Computed values

DFT (PBEsol) predicts that Mg₂RhIn [#63] ([001], [010] shear strain component = +2.4%) has a density of states within about 0.2 eV of the Fermi level of 0.431 states/eV per atom, an energy relative to the unstrained cell of 1.388 meV/atom and a shear stress of 1.007 GPa.
r²SCAN+rVV10 shifted to the HSE06 gap predicts that Cs₄Pb₃Cl₁₀ [#139] has a refractive index at 589 nm (across c) of 1.96 and a refractive index at 589 nm (along c) of 1.92.
r2SCAN meta-GGA gives Pt2MnGe [Cmcm] a quadrupole coupling size (Ge) of 38.4 MHz and a highest NQR line (Ge) of 6.29 MHz.
r²SCAN+rVV10 with HSE06 band edges predicts that As vacancy in Sn2As2Te5 [P-3m1] (in the growth that favours it most) (remark: Its formation energy is below zero at every Fermi level, so either the crystal takes up this defect in bulk, or a competing phase that would limit it isn't listed) has a formation energy with Fermi level in mid gap of -0.74 eV.
r2SCAN meta-GGA gives YMgAg [#189] a mean Bader charge (Y) of 1.55 e, a mean Bader charge (Mg) of 1.22 e and a mean Bader charge (Ag) of -2.77 e.
Boltzmann equation in PET-MAD, on a structure that the potential relaxed and DFT didn't gives Cd₂Ge₂AsP₃ [#5] (temperature: 300) a share of the lattice thermal conductivity that is tunnelling between modes at 300 K by the Boltzmann equation in a learned potential of 0.54 %, a share of the heat-carrying phonons' scattering that is by four-phonon collisions at 300 K by the Boltzmann equation in a learned potential of 12.2 %, a free path beyond which half of the heat is carried at 300 K by the Boltzmann equation in a learned potential of 244.1 nm, a lattice thermal conductivity along a at 300 K by the Boltzmann equation in a learned potential of 9.75 W/(m K), a lattice thermal conductivity along b at 300 K by the Boltzmann equation in a learned potential of 9.48 W/(m K) and a lattice thermal conductivity along c at 300 K by the Boltzmann equation in a learned potential of 10.15 W/(m K).
HSE06 hybrid DFT predicts that Sr₂TaNb₄CO₈ [#74] (two solute atoms near each other) has a density of states within about 0.4 eV of the Fermi level of 0.158 states/eV per atom.
r²SCAN0 predicts that CsCl-type TlBr [Pm-3m] has an isotropic shear modulus of 10.2 GPa, an isotropic Young's modulus of 26.9 GPa, an isotropic Poisson's ratio of 0.315, an elastic constant C11 of 42.3 GPa, an elastic constant C12 of 15.2 GPa and an elastic constant C13 of 15.2 GPa. Experimentally, it has a shear modulus of 8.9 GPa, a Young's modulus of 23 GPa, a Poisson's ratio of 0.33, a C11 of 37.8 GPa (cubic, single crystal, 293 K) and a C12 of 14.8 GPa (cubic, single crystal, 298 K).
GW (G0W0 from r²SCAN) gives wurtzite ZnTe (+2.4% isotropic strain within the (0001) plane) a computed band gap of 2.25 eV. Experiment gives ZnTe (P63mc) a band gap of 2.3 eV (nanostructure, micro-photoluminescence of single nanowires at room temperature).
r2SCAN meta-GGA predicts that HfNiP₂ [#129] has a unscreened plasma energy of free electrons of 4.27 eV, a least unscreened plasma energy over polarisations of 2.56 eV, a lowest plasmon of 20.78 eV, a plasmonic quality −ε1/ε2 at 633 nm of 0.08, a sunlight absorbed by an opaque piece of 40 % and a daylight through a 10 nm film of 23 %.
HSE06 + SOC gives valence-band holes in double perovskite Sr₂AlNbO₆ a Seebeck coefficient at 900 K (doping 1e+18 per cm³) of 836 μV/K, a Seebeck coefficient at 900 K (doping 1e+19 per cm³) of 638 μV/K, a Seebeck coefficient at 900 K (doping 1e+20 per cm³) of 440 μV/K and a Seebeck coefficient at 900 K (doping 1e+21 per cm³) of 243 μV/K.
r2SCAN meta-GGA predicts that BaSrCu₂As₂ [#164] has a volume of 23.7 Å³ per atom.